compound, space group, case, theory, remark, mean atomic volume [Å3/atom], measured
RbNdSnBr6, P312, -, r²SCAN+rVV10, -, 39, -
Ni5PdAl6, Cmmm, -, r2SCAN, -, 12, -
AgH4MoNS4, I-4, -, HSE06+D3, -, 17, -
ScClI2, Cm, -, rVV10, -, 40, -
anatase titanium dioxide, -, -, PBEsol, -, 11, "volume = 11.37 Å³/atom (298 K, diffraction)"
PdCu3Au, C2/c, -, r2SCAN, -, 13, -
MgPtAu4, C2/c, -, r2SCAN, -, 17, -
PrMg2Ni9, R-3m, -, r2SCAN, -, 13, -
C11H12O4, P-1, -, r²SCAN+rVV10, -, 9, -
TiMnSb, P4/nmm, -, PBEsol, -, 17, -
C34H22S4, C2/m, at a pressure of 0.5 GPa, rVV10, -, 10, "C34H22S4 (C2/m) at ambient pressure: volume = 11.16 Å³/atom (150 K, diffraction)"
GaNbF8, Cmmm, -, rev-vdW-DF2, doubtful: two programs disagree under rev-vdW-DF2, 13, -